DFT results

Zn2GaCr3Te8 (R-3m, no. 166) / r2SCAN+rVV10 / vibrational entropy S_vib at T = 50 K: 73 J/(mol K) / vibrational entropy S_vib at T = 100 K: 207 J/(mol K) / vibrational entropy S_vib at T = 200 K: 407 J/(mol K) / vibrational entropy S_vib at T = 298 K: 538 J/(mol K) / vibrational entropy S_vib at T = 600 K: 777 J/(mol K) / vibrational entropy S_vib at T = 1000 K: 953 J/(mol K)
Ti2Nb6Ru (C2/m, no. 12) / r²SCAN / ΔE_hull: 70 meV per atom / atomization energy per atom: 6.15 eV atom⁻¹ / DOS(EF): 1.12 per eV per atom / bare electronic specific heat coefficient γ: 23.76 mJ/(mol K²) / density: 8.11 g/cm^3
vanadium dioxide (VO2) (C2/c, no. 15) / r2SCAN+U / vibrational entropy S_vib at T = 50 K: 1.8 J/(mol K) / vibrational entropy S_vib at T = 100 K: 9.3 J/(mol K) / vibrational entropy S_vib at T = 200 K: 30.0 J/(mol K) / vibrational entropy S_vib at T = 298 K: 49.2 J/(mol K) / vibrational entropy S_vib at T = 600 K: 92.1 J/(mol K) / vibrational entropy S_vib at T = 1000 K: 128.1 J/(mol K) [experiment: VO2 (II): standard entropy 51.57 J/(mol K) (298 K)]
SrSn(PO4)2 (C2/c, no. 15) / r²SCAN / vibrational entropy S_vib at T = 50 K: 14 J/(mol K) / vibrational entropy S_vib at T = 100 K: 55 J/(mol K) / vibrational entropy S_vib at T = 200 K: 138 J/(mol K) / vibrational entropy S_vib at T = 298 K: 209 J/(mol K) / vibrational entropy S_vib at T = 600 K: 370 J/(mol K) / vibrational entropy S_vib at T = 1000 K: 509 J/(mol K)
Mn2CoGe (Imm2) / r²SCAN / vibrational entropy S_vib at T = 50 K: 8.4 J/(mol K) / vibrational entropy S_vib at T = 100 K: 36.4 J/(mol K) / vibrational entropy S_vib at T = 200 K: 88.0 J/(mol K) / vibrational entropy S_vib at T = 298 K: 124.0 J/(mol K) / vibrational entropy S_vib at T = 600 K: 191.2 J/(mol K) / vibrational entropy S_vib at T = 1000 K: 241.6 J/(mol K)
PuZn2 (Fd-3m, no. 227) / r²SCAN / ΔE_hull: 41 meV per atom / atomization energy per atom: 2.34 eV atom⁻¹ / DOS(EF): 0.71 per eV per atom / bare electronic specific heat coefficient γ: 5.01 mJ/(mol K²) / density: 11.04 g/cm^3 / heat of formation with spin-orbit effects included: -0.256 eV atom⁻¹ [experiment: density 10.54 g/cm³ (Cu2Mg type, from X-ray cell)]
Pt7Ni2(11-20) (P-31m, no. 162), 4.7 Å thick layer / PBEsol+DMFT / Sommerfeld constant: 52.848 mJ/(mol K²)
Ba2ZnSb2 (Cmc21) / r2SCAN+rVV10 / vibrational entropy S_vib at T = 50 K: 44.5 J/(mol K) / vibrational entropy S_vib at T = 100 K: 107.5 J/(mol K) / vibrational entropy S_vib at T = 200 K: 186.5 J/(mol K) / vibrational entropy S_vib at T = 298 K: 235.0 J/(mol K) / vibrational entropy S_vib at T = 600 K: 321.0 J/(mol K) / vibrational entropy S_vib at T = 1000 K: 385.0 J/(mol K)
CaScO(BO3) (Pnma, no. 62) / r2SCAN, harmonic, at constant volume / Cv (r2SCAN, harmonic, T = 298 K): 119.0 J/(mol K)
Cu2ZnGe2 (P3m1, no. 156) / PET-MAD, harmonic, on a structure that the potential relaxed and DFT didn't / upper edge divided by lower edge of the lowest-frequency gap in the phonon spectrum computed with a machine-learning force field (1 without a gap): 1 / vibrational zero-point energy calculated with a machine learning force field: 30.7 meV per atom / MLIP vibrational entropy S_vib at 298 K: 172.5 J/(mol K)
LaScPd4 (Cmcm, no. 63) / r²SCAN / ΔE_hull: 61 meV per atom / atomization energy per atom: 4.89 eV atom⁻¹ / DOS(EF): 0.35 per eV per atom / bare electronic specific heat coefficient γ: 4.98 mJ/(mol K²) / density: 8.83 g/cm^3
Fe4RuAl5 (P4/mmm, no. 123) / r²SCAN / ΔE_hull: 80 meV per atom / atomization energy per atom: 4.61 eV atom⁻¹ / DOS(EF): 0.35 per eV per atom / bare electronic specific heat coefficient γ: 8.2 mJ/(mol K²) / density: 6.00 g/cm^3
FeIr2Co (Pmmn, no. 59), under biaxial strain of +2% in the (001) plane / PBEsol+DMFT / Sommerfeld constant: 42.60 mJ/(mol K²)
niobium phosphide (NbP) (I41md, no. 109) / r²SCAN / ΔE_hull: 0.0 meV per atom / atomization energy per atom: 6.02 eV atom⁻¹ / DOS(EF): 0.05 per eV per atom / bare electronic specific heat coefficient γ: 0.26 mJ/(mol K²) / density: 6.44 g/cm^3 [experiment: Sommerfeld coefficient 0.15 mJ/(mol K²) (below 10 K, from the heat capacity, on a single crystal), density 6.5 g/cm³ (tetragonal, 298 K)]
SmRuGe (P4/nmm, no. 129) / r²SCAN / ΔE_hull: 33 meV per atom / DOS(EF): 0.70 per eV per atom / bare electronic specific heat coefficient γ: 4.95 mJ/(mol K²) / density: 8.71 g/cm^3
Sc3FeN (Pm-3m, no. 221) / PBEsol+DMFT / Sommerfeld constant: 41.940 mJ/(mol K²)